DFT results

Cs2PaSeI5 in I4mm by r²SCAN+rVV10 -> dE_g/dP -28.3 meV/GPa, calculated change in band gap per unit volumetric strain 0.38 eV, calculated hydrostatic deformation potential of the lowest direct gap (dE/d ln V) 0.38 eV, bulk modulus of elasticity 13.6 GPa
BaCu2P2S6 in P-1 by DFT (r2SCAN) -> dE_g/dP 20.1 meV/GPa, calculated change in band gap per unit volumetric strain -0.72 eV, calculated hydrostatic deformation potential of the lowest direct gap (dE/d ln V) -0.86 eV, bulk modulus of elasticity 36.1 GPa
Cs3VO3Se in P21/m by r²SCAN+rVV10 -> dE_g/dP 2.9 meV/GPa, calculated change in band gap per unit volumetric strain -0.07 eV, calculated hydrostatic deformation potential of the lowest direct gap (dE/d ln V) -0.07 eV, bulk modulus of elasticity 24.9 GPa
MnMoF6 in R-3 by r²SCAN+U -> dE_g/dP -34.0 meV/GPa, calculated change in band gap per unit volumetric strain 0.54 eV, calculated hydrostatic deformation potential of the lowest direct gap (dE/d ln V) 0.08 eV, relative change in magnetic moment per unit volumetric strain, (dM/M)/(dV/V) 0.01, bulk modulus of elasticity 15.8 GPa
SrCaMnNbO6 in I-4m2 by r²SCAN+U -> dE_g/dP -15.6 meV/GPa, calculated change in band gap per unit volumetric strain 2.55 eV, calculated hydrostatic deformation potential of the lowest direct gap (dE/d ln V) 2.11 eV, relative change in magnetic moment per unit volumetric strain, (dM/M)/(dV/V) 0.21, bulk modulus of elasticity 164 GPa
trigonal Ge2Sb2Te5 by r²SCAN+rVV10 -> dE_g/dP -167 meV/GPa, calculated change in band gap per unit volumetric strain 5.86 eV, calculated hydrostatic deformation potential of the lowest direct gap (dE/d ln V) 7.07 eV, bulk modulus of elasticity 35.1 GPa [measured: bulk modulus 44 GPa (trigonal, 298 K, Birch-Murnaghan fit, K' fixed at 4, high-pressure X-ray diffraction)]
K2NiWO2(PO4)2 in P41212 by r²SCAN+U -> dE_g/dP -10.1 meV/GPa, calculated change in band gap per unit volumetric strain 0.82 eV, calculated hydrostatic deformation potential of the lowest direct gap (dE/d ln V) -0.10 eV, relative change in magnetic moment per unit volumetric strain, (dM/M)/(dV/V) -0.04, bulk modulus of elasticity 81.1 GPa
CuCrO2 in C2/m by r²SCAN+U -> dE_g/dP 5.0 meV/GPa, calculated change in band gap per unit volumetric strain -0.79 eV, calculated hydrostatic deformation potential of the lowest direct gap (dE/d ln V) -1.93 eV, relative change in magnetic moment per unit volumetric strain, (dM/M)/(dV/V) 0.25, bulk modulus of elasticity 160 GPa [measured: CuCrO2 (R-3m): bulk modulus 156.7 GPa (powder, high-pressure X-ray diffraction)]
AgPdAs2O7 in C2 by DFT (r2SCAN) -> dE_g/dP 28.6 meV/GPa, calculated change in band gap per unit volumetric strain -2.69 eV, relative change in magnetic moment per unit volumetric strain, (dM/M)/(dV/V) 1.56, bulk modulus of elasticity 94.1 GPa
Ba2MnZrTe5 in Cmc21 by r²SCAN+rVV10 -> dE_g/dP -61.0 meV/GPa, calculated change in band gap per unit volumetric strain 1.97 eV, calculated hydrostatic deformation potential of the lowest direct gap (dE/d ln V) 1.52 eV, relative change in magnetic moment per unit volumetric strain, (dM/M)/(dV/V) 0.10, bulk modulus of elasticity 32.3 GPa
Ca2Fe7O11 in C2/m by r²SCAN+U -> dE_g/dP -8.2 meV/GPa, calculated change in band gap per unit volumetric strain 1.37 eV, calculated hydrostatic deformation potential of the lowest direct gap (dE/d ln V) 0.48 eV, relative change in magnetic moment per unit volumetric strain, (dM/M)/(dV/V) 0.12, bulk modulus of elasticity 167 GPa
Tl3VS4 in I-43m by r²SCAN+rVV10 -> dE_g/dP -63.0 meV/GPa, calculated change in band gap per unit volumetric strain 1.88 eV, calculated hydrostatic deformation potential of the lowest direct gap (dE/d ln V) 1.88 eV, bulk modulus of elasticity 29.9 GPa